Computed values

Bi2B4O6Se3 [P-3] by DFT (r2SCAN) => computed bandgap 0.82 eV
LiAgMg2F6 [Immm] by DFT (r2SCAN) => density 4.16 g/cm^3, energy relative to competing phases 45 meV/atom, cohesive energy per atom 4.44 eV per atom
MgGeN2 [P3m1], +0.75% biaxial strain in the (0001) plane by DFT (PBEsol) => a 3.233 Å, lattice parameter c 5.355 Å, density 4.281 g/cm^3, average nearest-neighbor distance 1.882 Å, distance from magnesium to the closest atom in its first coordination shell 1.995 Å, distance from magnesium to the furthest atom in its first coordination sphere 2.152 Å [lab value: unstrained MgGeN2 (Pna21): density 4.41 g/cm³ (X-ray density, X-ray powder diffraction)]
titania-II, biaxially strained by -3% in the (010) plane by DFT (PBE) => mean atomic volume 10.2 Å3/atom [lab value: unstrained TiO2 (P42/mnm): volume 10.39 Å³/atom (diffraction)]
Ag4SbSe4Br [I-4] by r2SCAN+rVV10 => density 6.14 g/cm^3, energy relative to competing phases 30 meV/atom, cohesive energy per atom 2.97 eV per atom
Cs2NaInF6 [Fm-3m] by r2SCAN+rVV10 => computed bandgap 6.54 eV
Mg2LiSi [Cmcm] by DFT (PBE) => mean atomic volume 20.5 Å3/atom
Os [P63/mmc], at 3 GPa by PET-OMAD-S (machine-learned potential) => K0 388 GPa [lab value: Os (P63/mmc) at ambient pressure: bulk modulus 412 GPa]
IrNi3Tl2Te6 [P-3m1] by r2SCAN+rVV10 => density 8.94 g/cm^3, energy relative to competing phases 24 meV/atom, cohesive energy per atom 3.76 eV per atom, electronic density of states at the Fermi level N(EF) 0.25 per eV per atom
Al2Cs4O5 [P-3m1] by hybrid DFT (HSE06) => computed smallest valence-to-conduction band separation at the same k-point 3.93 eV
CsCr2OS2 [Pmma] by r2SCAN+rVV10 => density 4.53 g/cm^3, energy relative to competing phases 2 meV/atom, cohesive energy per atom 4.39 eV per atom, electronic density of states at the Fermi level N(EF) 0.22 per eV per atom
elemental silicon [P6122] by DFT (r2SCAN) => density 2.13 g/cm^3, energy relative to competing phases 74 meV/atom, cohesive energy per atom 4.59 eV per atom [lab value: Si (Fd-3m): cohesive energy 450 kJ/mol, or 4.66 eV per atom (enthalpy of sublimation); Si (diamond cubic, Fd-3m): density 2329 kg/m³ (298 K)]
Sr2HoSbO6 [P21/c] by DFT (r2SCAN) (remark: 4f levels left out) => computed smallest valence-to-conduction band separation at the same k-point 4.78 eV
Li2ZnO2 [Cc] by DFT (r2SCAN) => density 3.96 g/cm^3, energy relative to competing phases 57 meV/atom, cohesive energy per atom 3.87 eV per atom
TlPb2Se2Cl [I4/mmm] by DFT (r2SCAN) => density 7.28 g/cm^3, energy relative to competing phases 18 meV/atom, cohesive energy per atom 3.17 eV per atom
K3Si3B11 [Cm] by r2SCAN+rVV10 => density 2.46 g/cm^3, cohesive energy per atom 5.14 eV per atom
B2NP [P3m1] by DFT (PBEsol) => K0 221 GPa
Tc2PaTh [Fm-3m] by DFT (r2SCAN) => density 12.77 g/cm^3, cohesive energy per atom 6.27 eV per atom, electronic density of states at the Fermi level N(EF) 0.79 per eV per atom
Pd3Na8As [P3m1], treated as non-magnetic by DFT (r2SCAN) => mean atomic volume 27.7 Å3/atom
thallium trichloride [C2/m] by r2SCAN+rVV10 => density 4.66 g/cm^3, energy relative to competing phases -95 meV/atom, cohesive energy per atom 2.51 eV per atom [lab value: density 4.7 g/cm³ (monoclinic), cohesive energy 2.23 eV per atom (heats of formation)]
ordered Ti0.5Zr0.5Te2 [P2/m], 2D slab, 1L by revPBE (remark: doubtful: the k-mesh, or the interpolation on it, may be too coarse) => density of states within about 0.2 eV of the Fermi energy 0.294 states/eV per atom
FeCoCs3O5 [R3m] by r2SCAN+rVV10 => heat of formation -1.59 eV per atom
CuAsF7 [Imma] by DFT (PBE) => mean atomic volume 16.0 Å3/atom
Ga3P2N [I-4m2] by DFT (PBEsol) => density 4.687 g/cm^3, average nearest-neighbor distance 2.186 Å, a 3.644 Å, lattice parameter c 15.21 Å, average distance from the N site to its 4 nearest neighbors 2.068 Å